Calculated properties

DFT-r2SCAN run on La2As4O9 in P-1 finished: B/G = 1.43, longitudinal sound velocity = 3.54 km s⁻¹, v_t = 2.13 km s⁻¹, mean sound speed = 2.36 km s⁻¹, Debye temperature θ_D = 275 K, minimal lattice thermal conductivity (k_min) = 0.67 W/mK
r2SCAN+rVV10 run on δ-TiH2 in Fm-3m finished: enthalpy of formation = -0.56 eV/atom [expt.: formation enthalpy = -130.3 kJ/mol (reaction calorimetry with H2 gas at 323 K)]
DFT-r2SCAN run on double perovskite LiLa2SbO6 finished: frequency of the strongest IR mode = 374 cm^-1, band strength A of the most intense IR absorption = 780 km/mol, total intensity of the IR-active modes = 7811 km/mol, highest polar LO phonon frequency = 668 cm^-1
r2SCAN+rVV10 and r2SCAN run on SnS in P-1 finished: mean longitudinal optical phonon energy = 29 meV
DFT-r2SCAN run on La2AgIn8 in P4/mmm finished: ρλ along the worst axis = 26.2 ×10⁻¹⁶ Ω m²
DFT-r2SCAN run on Y6Rh2Sn in Immm finished: calculated E_g^SOC = 0.00 eV
DFT-HSE06 run on FrHBrCl in Pm finished: calculated electronic band gap = 5.50 eV
DFT-r2SCAN run on La2Ru2Sn2N in C2/m finished: average net Bader charge per La atom = 1.51 e, average net Bader charge per Ru atom = -0.41 e, average net Bader charge per Sn atom = -0.45 e, average net Bader charge per N atom = -1.28 e
r2SCAN+rVV10 run on (0 0 1) Ba2SiSe4 surface in P21/m finished: E_surf = 0.47 J m⁻²
r2SCAN with HSE06 band edges run on chalcopyrite AgAlS2, P atom occupying a S lattice site (PS) finished: photoluminescence linewidth at 300 K for recombination of a conduction-band electron with the defect in charge state 0 = 0.28 eV
r2SCAN+rVV10 with HSE06 band edges run on Cu2HgSiTe3Se in Cm, Eu atom occupying a Hg lattice site (EuHg), in the growth that favours it most finished: formation energy at the VBM for charge state +1 = 1.63 eV, formation energy at the VBM for charge state 0 = 1.49 eV
DFT-r2SCAN run on TiMnRhGa in I-4m2 finished: modulus of rigidity = 47.3 GPa, modulus of elasticity in tension = 129 GPa, lateral contraction ratio ν = 0.36, theoretical density = 8.00 g cm⁻³, B = 154 GPa, universal anisotropy index A^U = 10
r2SCAN with HSE06's shift run on a-Si39Te11Se50 (at.%) (remark: a learned potential made the glass; this method failed a lab check: Tauc gap, between like materials) finished: calculated Tauc-plot optical bandgap = 1.949 eV
DFT-r2SCAN run on CaAcMgPI4 in P3m1 finished: enthalpy of formation = -1.56 eV/atom
DFT-r2SCAN run on HfRh5 in Cmmm, +0.5% biaxial strain in the (001) plane finished: unit cell dimension a = 3.888 Å, cell length b = 11.80 Å, lattice parameter c = 3.849 Å, theoretical density = 13.04 g cm⁻³, mean NN distance = 2.706 Å, shortest Hf nearest-neighbour distance = 2.735 Å
DFT-HSE06 run on lithium niobite (LiNbO2) finished: phonon thermal conductivity along a at 300 K from the BTE with HSE06 force constants = 24.09 W/mK, phononic thermal conductivity κ_ph parallel to the crystallographic b axis at 300 K from the BTE at the HSE06 level = 24.09 W/mK, HSE06 lattice thermal conductivity κ_lat in the c direction at 300 K from the phonon Boltzmann equation = 4.68 W/mK, HSE06 BTE mean free path Λ_50 at 50% thermal conductivity accumulation at 300 K = 19.7 nm, average isotopically pure lattice thermal conductivity at 300 K (BTE, HSE06) = 17.84 W/mK, relative contribution of four-phonon processes to the scattering of heat-carrying modes at 300 K, from the Boltzmann transport equation with HSE06 = 17.2 %
DFT-r2SCAN run on BaIr6Al12 in R-3m finished: incompressibility = 124 GPa
DFT-r2SCAN run on Cd2HgZnSe4 in Pm finished: electron effective mass = 0.07 m₀
r2SCAN+rVV10 with HSE06 band edges run on Ag2HgSnSe4 in Pmn21, antisite Hg on the Ag sublattice (HgAg), in the growth that favours it most finished: energy of defect formation with the Fermi level at the gap centre = -0.03 eV
r2SCAN+rVV10 run on (1 0 1) CsAl(NH2)4 surface in P4/n, terminated by H (out of 3 H), with 2 H (out of NH2), N, N (out of NH2), 2 H (out of 3 H) and H beneath finished: outward shift δz of outer H atoms with respect to mid-slab = -0.06 Å
HSE06+SOC run on cubic RbMgF3, conduction-band electrons finished: 600 K Seebeck coefficient when doped to 1e+18 carriers per cubic centimeter = -486 μV K⁻¹, 600 K Seebeck coefficient when doped to 1e+19 carriers per cubic centimeter = -291 μV K⁻¹, 600 K Seebeck coefficient when doped to 1e+20 carriers per cubic centimeter = -118 μV K⁻¹
r2SCAN+SOC run on BaCa2Y6O12 in P-6, conduction-band electrons finished: 600 K Seebeck coefficient when doped to 1e+18 carriers per cubic centimeter = -620 μV K⁻¹, 600 K Seebeck coefficient when doped to 1e+19 carriers per cubic centimeter = -422 μV K⁻¹, 600 K Seebeck coefficient when doped to 1e+20 carriers per cubic centimeter = -226 μV K⁻¹, 600 K Seebeck coefficient when doped to 1e+21 carriers per cubic centimeter = -27 μV K⁻¹
r2SCAN+rVV10 shifted to the HSE06 gap run on Ba2Np3Se8 in C2/m finished: refractive index n at 589 nm for polarisation normal to (100) = 2.54, index of refraction along c at a wavelength of 589 nm = 2.93, b-axis refractive index at 589 nm = 3.02
DFT-HSE06 run on Ba(BF4)(PF6) in P-62m, (11-20) slab, terminated by 2 F, with BF2 and 2 F beneath, from the bulk band edges finished: E_vac − E_CBM = 2.46 eV
DFT-r2SCAN run on Hf2In3 in P4/m finished: ρλ along the worst axis = 23.3 ×10⁻¹⁶ Ω m²
DFT-HSE06 run on C16H13ClO3S in P-1 finished: calculated minimum direct band gap = 3.97 eV, calculated E_g^SOC = 3.95 eV
DFT-r2SCAN run on Ag8Cu in P-3m1 finished: unit cell dimension a = 2.889 Å, lattice parameter c = 20.81 Å, theoretical density = 10.22 g cm⁻³, mean NN distance = 2.820 Å
DFT-r2SCAN run on nordenskiöldine (CaSn(BO3)2) finished: lattice thermal conductivity along the most conductive direction at 300 K (BTE, r2SCAN) = 12.86 W/mK
DFT-r2SCAN run on RaB12H12 in P31c finished: hole effective mass in the ab plane = 17 m₀, hole mass parallel to the c-axis = 12 m₀
DFT-HSE06 run on layered perovskite K2La2Ti3O10 finished: calculated electronic band gap = 3.58 eV [expt.: band gap = 3.6 eV]
DFT-r2SCAN run on Y2InN in P63/mmc finished: enthalpy of formation = -1.20 eV/atom
DFT-r2SCAN run on Y2Co3CuGe4 in P-4m2 finished: enthalpy of formation = -0.50 eV/atom